| Formula | Symmetry | Case | Functional | Result | experiment |
|---|---|---|---|---|---|
| MnN$_4$H$_8$Cl$_2$ (bis(hydrazine)manganese(II) chloride) | #12 | - | r2SCAN+rVV10 | C$_V$ at 50 K 42 J/(mol K); C$_V$ at 100 K 92 J/(mol K); C$_V$ at 200 K 144 J/(mol K); C$_V$ at 298 K 174 J/(mol K); C$_V$ at 600 K 238 J/(mol K); C$_V$ at 1000 K 286 J/(mol K) | - |
| SrPtGe | #198 | - | r2SCAN+rVV10, harmonic | phonon cut-off frequency from r2SCAN including dispersion interactions 258 cm-1; vibrational contribution to the entropy at 298 K (r²SCAN with dispersion) 123.0 J/(mol K); most negative phonon frequency with r2SCAN+rVV10 (imaginary shown as negative, 0 if no mode is imaginary) 0 cm-1; square root of the one-axis MSD of platinum atoms at 0 K from vdW-corrected r²SCAN 0.03421 angstrom; mean force constant of Pt (r2SCAN) 170 N/m; 1D u$_{rms}$(Pt) at 298 K (r2SCAN) 0.097 angstrom | - |
| CoB | P63/mmc | on the lattice of IrB | PBEsol+DMFT | Sommerfeld coefficient 2.294 mJ/(mol K²) | unstrained CoB (Pnma): Sommerfeld coefficient = 0.66 mJ/(mol K²) |
| ScMoN2 | R-3m | - | r²SCAN | energy above the convex hull 64 meV/atom; atomisation energy per atom 6.11 eV/atom; N(E$_F$) 0.22 per eV per atom; band-structure Sommerfeld coefficient γ$_{band}$ 2.04 mJ/(mol K²); theoretical density 6.65 g/cm³ | - |
| Hf$_2$CoN | #63 | - | PBEsol+DMFT | Sommerfeld coefficient 7.960 mJ/(mol K²) | - |
| RuAl$_2$ | #139 | - | r²SCAN | C$_V$ at 50 K 6.3 J/(mol K); C$_V$ at 100 K 26.7 J/(mol K); C$_V$ at 200 K 54.0 J/(mol K); C$_V$ at 298 K 63.9 J/(mol K); C$_V$ at 600 K 72.0 J/(mol K); C$_V$ at 1000 K 73.8 J/(mol K) | RuAl2 (orthorhombic TiSi2 type, Fddd): heat capacity = 62.01 J/(mol K) (ceramic, 300 K, laser flash) |
| luberoite (Pt$_5$Se$_4$) | - | - | r²SCAN | energy above the convex hull 0.0 meV/atom; atomisation energy per atom 4.65 eV/atom; N(E$_F$) 0.31 per eV per atom; band-structure Sommerfeld coefficient γ$_{band}$ 6.66 mJ/(mol K²); theoretical density 12.69 g/cm³; DFT+SOC formation energy -0.349 eV/atom | density = 12.98 g/cm³ (X-ray density, X-ray diffraction), formation enthalpy = -242.7 kJ/mol (monoclinic, 298 K) |
| Ca$_6$RhAg$_2$ | #189 | - | r²SCAN | energy above the convex hull 0.0 meV/atom; atomisation energy per atom 2.92 eV/atom; N(E$_F$) 0.45 per eV per atom; band-structure Sommerfeld coefficient γ$_{band}$ 9.45 mJ/(mol K²); theoretical density 3.63 g/cm³ | - |